DFT (r2SCAN) run on Cs2NpF8 (I4/mmm), 237Np Mössbauer spectrum finished: isomer shift against NpAl2 (Np) = -58 mm/s
r²SCAN+rVV10 with HSE06 band edges run on In7GaP8 (F-43m), P vacancy, site 16e at 0.88 0.88 0.88 finished: transition level above valence band (+1/0) = 0.98 eV, transition level below conduction band (+1/0) = 0.42 eV, transition level above valence band (0/-1) = 1.03 eV, transition level below conduction band (0/-1) = 0.38 eV
PBEsol+DMFT at 600 K with J = 0.2 eV and a fixed double counting run on hexagonal titanium niobium sulfide (TiNb₃S₆) (P6₃22, #182), j: 0.2, double counting: fixed, bands: pbesol, kelvin: 600 finished: magnetic ions' share of the states at the poorer edge of the gap by DMFT, taken as 0 if there is no gap or a wide band sets it = 0.00 %
r²SCAN+U run on vanadomalayaite (CaVSiO₅) finished: bulk over shear modulus = 1.91, longitudinal sound speed = 8.06 km/s, transverse sound speed = 4.48 km/s, mean sound speed = 4.99 km/s, Debye temperature = 663 K, minimum lattice thermal conductivity = 1.9 W/(m K)
r²SCAN+SOC run on NbW5Ta2 (I4/mmm) finished: volume = 16.5 Å³/atom
DFT (r2SCAN) run on Ta6Nb5 (C2/m), (100) surface, 11.7 Å film finished: mean distance to the nearest neighbour = 2.748 Å, distance between the film's outermost nuclei = 10.84 Å, shortest distance between two atoms = 2.616 Å
r²SCAN+U+rVV10 run on Rb2CuBr4 (P4/mmm) finished: Neel temperature = 42 K, mean field temperature = 73 K, Curie Weiss temperature = -73 K, magnon bandwidth = 38 meV, fastest magnon speed = 30 km/s, slowest magnon speed = 4.4 km/s
DFT (r2SCAN) run on trigonal RbPtTeO₆ (P312, #149) finished: plasma frequency = 0.24 eV, rms Fermi velocity = 0.75 ×10⁵ m/s, resistivity times mean free path = 727 ×10⁻¹⁶ Ω m², lowest plasma frequency = 0.08 eV, highest plasma frequency = 0.28 eV, resistivity times mean free path along best axis = 520 ×10⁻¹⁶ Ω m²
DFT (r2SCAN) run on rhombohedral Ta₆C₃N (R3, #146) finished: field gradient Vzz (N) = 0.00 ×10²¹ V/m²
r²SCAN+rVV10 run on tetragonal cesium silver cadmium telluride (CsAgCdTe₂) (I4̄m2, #119) finished: bulk modulus = 25 GPa
DFT-LDA run on tetragonal SrNi₂Si₂N (I4/mmm, #139), uniaxial [100] strain of +1% finished: density of states within about 0.2 eV of the Fermi level = 0.334 states/eV per atom, energy relative to the unstrained cell = 0.523 meV/atom, uniaxial stress, positive in tension = 1.212 GPa
DFT (r2SCAN) run on stannite-type Cu₂ZnGeS₄ finished: lattice thermal conductivity along a at 300 K by the Boltzmann equation in r2SCAN = 9.76 W/(m K), lattice thermal conductivity along b at 300 K by the Boltzmann equation in r2SCAN = 9.76 W/(m K), lattice thermal conductivity along c at 300 K by the Boltzmann equation in r2SCAN = 8.49 W/(m K), free path beyond which half of the heat is carried at 300 K by the Boltzmann equation in r2SCAN = 171.0 nm, mean lattice thermal conductivity with one isotope of each element at 300 K by the Boltzmann equation in r2SCAN = 9.44 W/(m K), share of the heat-carrying phonons' scattering that is by four-phonon collisions at 300 K by the Boltzmann equation in r2SCAN = 13.7 %
r²SCAN+U run on cubic cesium molybdenum fluoride (Cs₃MoF₆) (Fm3̄m, #225) finished: nearest neighbours (Mo–F) = 2.06 Å, nearest neighbours (Cs–F) = 2.78 Å
PBEsol+DMFT run on tetragonal Lu₃Ru₂Al intermetallic (P4/mmm, #123), (001) in-plane biaxial strain of -1.2% finished: calculated band gap = 0.00 eV
DFT (r2SCAN) run on monoclinic CoPt₃ intermetallic (C2/m, #12) finished: resistivity times mean free path along worst axis = 10.7 ×10⁻¹⁶ Ω m², spin polarisation of current = 16 %
DFT (r2SCAN) run on tetragonal copper chromium selenide (Cu₃CrSe₄) (I4̄2m, #121) finished: magnetisation = 0.072 T, spin polarisation at Fermi level = 73 %
DFT (r2SCAN) run on orthorhombic KCuPO₄ (Cmce, #64), temp. 600 K finished: lattice thermal conductivity (a) = 1.8 W/(m K), lattice thermal conductivity (b) = 0.95 W/(m K), lattice thermal conductivity (c) = 0.88 W/(m K)
DFT (r2SCAN) run on Ge3La2S6 (R3m) finished: calculated band gap = 0.00 eV
BLYP run on BaCuB2O5 (C2) finished: volume = 14.2 Å³/atom; vs experimental value: volume 13.04 Å³/atom (diffraction)
DFT (r2SCAN) run on HfZrTiNi3PdAs4 (Pm) finished: quadrupole coupling size (Zr) = 14.5 MHz, highest NQR line (Zr) = 4.28 MHz, field gradient Vzz (Ti) = -2.09 ×10²¹ V/m², field gradient's asymmetry (Ti) = 0.73, quadrupole coupling size (Ti) = 12.5 MHz, highest NQR line (Ti) = 2.52 MHz
DFT (PBEsol) run on trigonal zinc telluride (ZnTe) (P3m1, #156) finished: lowest optical phonon at the zone centre (negative if imaginary) = 20.47 cm⁻¹
DFT (r2SCAN) run on monoclinic Ag₅Au₁₂Ga₂ intermetallic (C2/m, #12) finished: states at Fermi level with spin-orbit coupling = 0.25 per eV per atom
DFT (r2SCAN) run on hexagonal SrCo₂Ga intermetallic (P6₃/mmc, #194) finished: resistivity times mean free path along worst axis = 346 ×10⁻¹⁶ Ω m²
DFT (r2SCAN) run on monoclinic Ti₆C₃O₂N (C2/m, #12) finished: mean Bader charge (Ti) = 1.78 e, mean Bader charge (C) = -1.98 e, mean Bader charge (O) = -1.45 e, mean Bader charge (N) = -1.82 e